{"formula": "Ni2YB2C", "sg": "I4/mmm", "measured": "Debye temperature = 501 K (single crystal, 77 K, from elastic constants, from ultrasonic single-crystal elastic constants)", "xc": "rVV10", "longitudinal speed of sound [km/s]": 6.76, "transverse speed of sound [km/s]": 3.48, "Debye temperature [K]": 517}
{"formula": "cubic TbHg(100) on a cubic ZnSe(110) substrate, fit 2", "xc": "r2SCAN+rVV10", "shortest distance across [Å]": 2.77, "interface dipole [eV]": -0.949}
{"formula": "Te", "sg": "R-3", "measured": "Te (P3121): field gradient asymmetry = 0.64 (for Te, at 4.2 K, by Mössbauer spectroscopy, on a single crystal)", "xc": "r2SCAN+rVV10", "field gradient Vzz (Te) [×10²¹ V/m²]": -63.4, "field gradient's asymmetry (Te)": 0.58}
{"formula": "ordered Ge0.5Si0.5O2", "sg": "P2/c", "case": "temperature: 300, bands: hse06, carriers: electrons, doping: 19", "xc": "AMSET (r2SCAN's bands fitted to HSE06's, with spin-orbit coupling)", "Seebeck coefficient with 10¹⁹ electrons per cm³ at 300 K by AMSET [μV/K]": -143, "peak power factor with electrons at 300 K by AMSET [μW/(cm K²)]": 5.5, "peak power factor with electrons at 300 K by AMSET along the best axis [μW/(cm K²)]": 5.6, "ratio of the best axis's peak power factor with electrons at 300 K by AMSET to the worst axis's at that doping": 1.0, "peak figure of merit with electrons at 300 K for an assumed lattice": 0.16}
{"formula": "Al2Ta", "sg": "Fddd", "xc": "AM05", "remark": "doubtful: it includes the strain energy of another functional's geometry", "formation energy [eV/atom]": -0.1}
{"formula": "Nb4HfS8", "sg": "P6_3/mmc", "xc": "r2SCAN", "field gradient Vzz (Hf) [×10²¹ V/m²]": -22.3, "field gradient's asymmetry (Hf)": 0.00, "quadrupole coupling size (Hf) [MHz]": 1814, "highest NQR line (Hf) [MHz]": 389}
{"formula": "Ga4Pt3RuLa2", "sg": "P-4m2", "xc": "r2SCAN", "plasma frequency [eV]": 3.81, "rms Fermi velocity [×10⁵ m/s]": 4.70, "resistivity times mean free path [×10⁻¹⁶ Ω m²]": 17.1, "lowest plasma frequency [eV]": 2.78, "highest plasma frequency [eV]": 4.23, "resistivity times mean free path along best axis [×10⁻¹⁶ Ω m²]": 13.7}
{"formula": "TlPaCl5", "sg": "C2/c", "xc": "r2SCAN+rVV10", "electrons per atom (filled shells, Tl 6s)": 2.0, "band centre from the valence band top (filled shells, Tl 6s) [eV]": -5.08, "electrons per atom (filled shells, Tl 6p)": 0.6, "electrons per atom (filled shells, Pa 6d)": 2.1, "electrons per atom (filled shells, Pa 5f)": 1.8, "band centre from the valence band top (filled shells, Pa 5f) [eV]": -1.53}
{"formula": "Ba6SnNb4O18", "sg": "R-3m", "case": "W on Nb's site, site 6c at 0 0 0.45", "xc": "r2SCAN with HSE06 band edges", "remark": "further charges may be stable", "unpaired electrons (charge +1)": 0.00, "unpaired electrons (charge 0)": 1}
{"formula": "KSnO2", "sg": "P-1", "xc": "r2SCAN with spin–orbit coupling", "valence spin splitting [meV]": 0.00, "valence spin splitting coefficient α [eV Å]": 0.00, "conduction spin splitting [meV]": 0.00, "conduction spin splitting coefficient α [eV Å]": 0.00}
{"formula": "SnMnRb2O4", "sg": "I-4", "xc": "r2SCAN+U", "field gradient Vzz (Mn) [×10²¹ V/m²]": 4.40, "field gradient's asymmetry (Mn)": 0.00, "quadrupole coupling size (Mn) [MHz]": 35.1, "highest NQR line (Mn) [MHz]": 10.5, "field gradient Vzz (Sn) [×10²¹ V/m²]": 4.83, "field gradient's asymmetry (Sn)": 0.01}
{"formula": "Rb2ScPaSe4", "sg": "P2/m", "xc": "r2SCAN+rVV10", "states at the Fermi level [per eV per atom]": 0.38}
{"formula": "Bi4Si3O12", "sg": "I-43d", "measured": "optical gap = 4.35 eV (single crystal, transmission cut-off wavelength)", "xc": "HSE06", "calculated widest gap near the Fermi level [eV]": 5.334, "calculated gap between filled and empty levels [eV]": 5.334}
{"formula": "PdK2Cl4", "sg": "P4/mmm", "xc": "r2SCAN+rVV10", "rms displacement along one axis at 0 K (K) [Å]": 0.066, "rms displacement along one axis at 0 K (Pd) [Å]": 0.045, "rms displacement along one axis at 0 K (Cl) [Å]": 0.062}
{"formula": "Zr2FePtSb2", "sg": "I-42d", "case": "electrons", "xc": "r2SCAN with spin–orbit coupling", "remark": "The undoped crystal's own electrons and holes change the coefficient by 10 μV/K or more up to 10¹⁸ per cm³ at 900 K, and the second set's often at heavier doping and lower temperature too. Those values hang on the gap, and on giving electrons and holes the same relaxation time. HSE06 gives these bands a gap of 1.54 eV", "Seebeck coefficient at 900 K (doping 1e+18 per cm³) [μV/K]": -467, "Seebeck coefficient at 900 K (doping 1e+19 per cm³) [μV/K]": -621, "Seebeck coefficient at 900 K (doping 1e+20 per cm³) [μV/K]": -431, "Seebeck coefficient at 900 K (doping 1e+21 per cm³) [μV/K]": -238}
{"formula": "CrAc2TeO8", "sg": "P-1", "xc": "r2SCAN", "electron effective mass [m_e]": 19.00}